Within DFT (r2SCAN), NaAlTe$_{2}$ (space group I-42d, tetragonal) is found to have a calculated least direct gap of 2.87 eV.

La$_{3}$CrN$_{5}$ (space group I4/mcm, tetragonal) was studied in DFT (r2SCAN), where its calculated least direct gap equals 0.74 eV.

Within hybrid DFT (HSE06), SrHTe (space group R3m, rhombohedral) is found to have a calculated least direct gap of 3.53 eV, a calculated band gap with spin-orbit coupling of 2.80 eV and a calculated least direct gap with spin-orbit coupling of 3.32 eV.

Mn$_{2}$SCl$_{2}$ (space group P-3m1, trigonal) was studied in hybrid DFT (HSE06), where its calculated least direct gap equals 4.21 eV.

LaZnSbS (space group R-3m, rhombohedral) was studied in hybrid DFT (HSE06), where its calculated least direct gap equals 0.35 eV, its calculated band gap with spin-orbit coupling equals 0.12 eV and its calculated least direct gap with spin-orbit coupling equals 0.12 eV.

Cs$_{2}$XeF$_{6}$ (space group Cmce, orthorhombic) was studied in hybrid DFT (HSE06), where its calculated least direct gap equals 2.91 eV.

iron orthogermanate (space group Fd-3m, cubic) was studied in hybrid DFT (HSE06), where its calculated least direct gap equals 2.15 eV, its density equals 5.52 g/cm³ and its energy above competing phases equals -26 meV/atom. When it is measured, the optical gap is 2.3 eV (spinel, single crystal, approximate, optical absorption edge) and the density is 5.51 g/cm³ (spinel, X-ray density, natural brunogeierite).

Within hybrid DFT (HSE06), germanium(IV) sulfate (space group C2/m, monoclinic) is found to have a calculated least direct gap of 5.84 eV and a calculated band gap with spin-orbit coupling of 5.74 eV.

Within r²SCANh, CsCuZrS3 (space group Cmcm) (on the r2SCAN structure) is found to have a calculated least direct gap of 1.46 eV. Experimentally, CsCuZrS3 (Cmcm) has a band gap of 1.42 eV (diffuse reflectance).

Within hybrid DFT (HSE06), Sr$_{3}$TeSe$_{2}$ (space group P-3m1, trigonal) is found to have a calculated least direct gap of 3.17 eV, a calculated band gap with spin-orbit coupling of 2.27 eV and a calculated least direct gap with spin-orbit coupling of 3.06 eV.